Simulation summary

compound  symmetry  case  theory  result  experiment
calcite-type VBO3  R-3c  -  r²SCAN+U  magnetization M 0.4 μ_B/atom  net moment = 0.362 μB/atom (from static magnetisation)
EuNbO4  C2/c  -  r²SCAN  electron occupation of the 2p subshell per oxygen atom 4.8; VBM-referenced center of mass of the occupied O 2p partial DOS -2.41 eV  -
ε-Cu3Sn  Cmcm  Cu migration by the interstitial mechanism, path: the easiest  r²SCAN on a learned potential's paths  E_mig 0.06 eV  -
In0.0625Ga0.9375As0.625Sb0.375/AlGaAs (87.5% Al) heterostructure, strained to GaAs (001)  -  -  HSE06 with spin–orbit coupling  conduction band lineup (Al0.875Ga0.125As measured from In0.0625Ga0.9375As0.625Sb0.375) 0.0965 eV; valence band lineup (In0.0625Ga0.9375As0.625Sb0.375 measured from Al0.875Ga0.125As) 1.10 eV; theoretical band gap of In0.0625Ga0.9375As0.625Sb0.375 0.772 eV; theoretical band gap of Al0.875Ga0.125As 1.96 eV  -